Formula & Space group & System & Method & Remark & Calculated band gap [eV] & lab value \\
\hline
Ni$_2$Fe$_3$Mn & P4mm & - & HSE & - & 0.00 & - \\
VMgO$_2$ & C2/m & -1% strain applied along the [100] axis & HSE & - & 2.93 & - \\
VLiCdO$_4$ & Cmcm & at a pressure of 5 GPa & HSE & - & 4.52 & - \\
(NH$_4$)$_2$CuF$_4$·2H$_2$O & C2/c & - & HSE & - & 4.97 & - \\
TiP$_2$S$_6$ & R3 & - & r2SCAN+rVV10 & - & 1.45 & - \\
K$_6$AtCl$_5$ & C2/m & - & HSE & - & 5.14 & - \\
Y$_2$InSc$_2$N$_5$ & I4mm & - & HSEsol & - & 1.18 & - \\
BeZnGe$_2$N$_4$ & I$\bar{4}$ & - & GW (G0W0@r2SCAN) & - & 4.13 & - \\
SnFeMgF$_6$ & C2 & - & HSE & - & 3.74 & - \\
BiRh$_2$Hf$_2$Sb & Pm & - & r²SCAN & - & 1.14 & - \\
K$_5$AtO$_6$ & C2/m & - & HSE & - & 2.61 & - \\
CuCd2InSe4 & Cm & - & HSE & - & 0.70 & CuCd2InSe4 (alloy, F-43m): band gap = 1.05 eV \\
ordered Hf$_{0.25}$Zr$_{0.25}$Ti$_{0.5}$S$_2$ & P3m1 & -3% strain applied along the [11$\bar{2}$0] axis & HSE06+D3(BJ) & - & 0.82 & - \\
C$_{28}$H$_{20}$Cl$_6$N$_4$ & P$\bar{1}$ & - & r2SCAN+rVV10 & - & 1.73 & - \\
MgZnO2 & Pnma & - & HSE & - & 2.98 & Mg0.5Zn0.5O (alloy): band gap = 4.5 eV (film) \\
PbSr$_6$GeO$_2$ & Fm$\bar{3}$m & - & r²SCAN & without spin-orbit coupling & 0.09 & - \\